full-Heusler Ni2TiSn: theory against experiment

Band gap. Calculations give 0.00 eV with rSCAN, 0.00 eV with HSE, 0.00 eV with GGA-PBEsol, 0.00 eV with GGA-PBE, 0.00 eV with HSE12s+SOC, 0.00 eV with rev-vdW-DF2, 0.00 eV with PBEsol+SOC, 0.00 eV with rMS-RPBEl, 0.00 eV with LDA (VWN)+SOC, 0.00 eV with LAK, 0.00 eV with r²SCAN, 0.00 eV with DFT-LDA, 0.00 eV with N12 and 0.00 eV with OFR2. Experiment gives 0 eV (Heusler, a metal, no gap).

Formation energy. Calculations give -0.511 eV/atom with DFT-LDA, -0.459 eV/atom with optB86b-vdW, -0.428 eV/atom with r²SCAN, -0.516 eV/atom with HSE, -0.56 eV/atom with HSEsol, -0.43 eV/atom with GGA-PBE, -0.457 eV/atom with vdW-DF3-opt2, -0.461 eV/atom with RPA@r2SCAN, -0.427 eV/atom with r2SCAN, corrected for spin-orbit coupling, -0.486 eV/atom with PBE+D3, -0.512 eV/atom with revPBE+D3, -0.456 eV/atom with rev-vdW-DF2, -0.409 eV/atom with revPBE and -0.478 eV/atom with GGA-PBEsol. In the lab it is -187 kJ/mol, or -0.485 eV/atom (formation enthalpy, 298 K, direct reaction calorimetry).

Volume. Calculations give 14.36 Å³/atom with GGA-PBE, 14.01 Å³/atom with optB86b-vdW, 13.86 Å³/atom with PBE0, 14.27 Å³/atom with MACE-MPA-0 (a learned potential that was trained on PBE), at its own relaxed structure and not DFT's, 14.07 Å³/atom with rev-vdW-DF2, 13.88 Å³/atom with HSE, 13.31 Å³/atom with DFT-LDA, 14.04 Å³/atom with rMS-RPBEl, 13.96 Å³/atom with PET-OMATPES (a learned potential that was trained on r2SCAN), at its own relaxed structure and not DFT's, 13.95 Å³/atom with r²SCAN, 13.76 Å³/atom with GGA-PBEsol, 14.52 Å³/atom with BEEF-vdW, 13.76 Å³/atom with PET-OMAD-S (machine-learned potential) and 13.92 Å³/atom with vdW-DF-C09. Experiment gives 14.11 Å³/atom (diffraction).